Calculations on InGeO (C2/c) with r²SCAN yield a mean atomic volume of 20 Å3/atom. With r²SCAN+rVV10, we obtain for lanthanum magnesium nitride (La3MgN) (Cmmm) a mean atomic volume of 28 Å3/atom. Calculations on potassium gold iodide (K2AuI) (Fm-3m) with SevenNet-l3i5 (machine-learned potential) yield a mean atomic volume of 38 Å3/atom. Calculations on C6H9Cl3N2O5Sn (P-1) with r²SCAN+rVV10 yield a mean atomic volume of 12 Å3/atom. Experimentally, it has a volume of 12.87 Å³/atom (120 K, diffraction).